Compound; Symmetry; System; experimental value; Theory; Remark; Result
BeHg₃Te₄; I4̄2m; electron carriers; -; HSE06 + spin-orbit coupling; -; "peak relaxation-time-normalized power factor at 600 K with S at least 100 μV K⁻¹ in absolute value 2.5 ×10¹⁰ W/(m K² s); peak relaxation-time-normalized power factor at 900 K with S at least 100 μV K⁻¹ in absolute value 5.7 ×10¹⁰ W/(m K² s)"
In₂S₃; R3̄c; +1.5% shear strain between [0001] and [1-100]; unstrained In2S3 (beta, I41/amd): highest zone-centre phonon = 368 cm⁻¹ (300 K, Raman); PBEsol; without LO-TO splitting; highest Γ-point phonon frequency 337 cm⁻¹
Ca₂Ga₂O₂Se₃; P3̄m1; at 300 K; -; r²SCAN+rVV10; -; "median speed of heat-carrying phonons along the highest-κ direction 2.0 km/s; median phonon lifetime (heat-carrying modes, κ_max direction) 21 ps"
Bi₂O₂S; Pnnm; O–S exchange defect, charge: 0; -; r²SCAN; -; energy required to interchange two atoms on nearby lattice sites 2.59 eV
Br₄FeHg; P4̄2c; -; -; r²SCAN+U+rVV10; -; energy offset ΔE to the next same-spin valence band 0.69 eV
YPd2Si; Pnma; -; -; r²SCAN; -; "free-carrier plasma frequency 2.43 eV; root-mean-square Fermi velocity 3.35 ×10⁵ m/s; ρ_0 × λ 30.2 ×10⁻¹⁶ Ω m²; plasma frequency along the direction where it is lowest 1.89 eV; highest plasma frequency ω_p in any direction 2.95 eV; ρ × λ (best axis) 21.3 ×10⁻¹⁶ Ω m²"
GeY₅; C2/m; -; -; HSE06; -; lowest optical phonon frequency at Γ (imaginary shown as negative) 28.11 cm⁻¹
Mo₂TaV; Pmma; -; -; r²SCAN; -; "Ta 5d electron count per atom (filled states) 3.9; barycentre of the filled part of the Ta 5d band referenced to the Fermi energy -2.19 eV; V 3d electron count per atom (filled states) 3.8; barycentre of the filled part of the V 3d band referenced to the Fermi energy -1.52 eV; Mo 4d electron count per atom (filled states) 5.3; barycentre of the filled part of the Mo 4d band referenced to the Fermi energy -2.08 eV"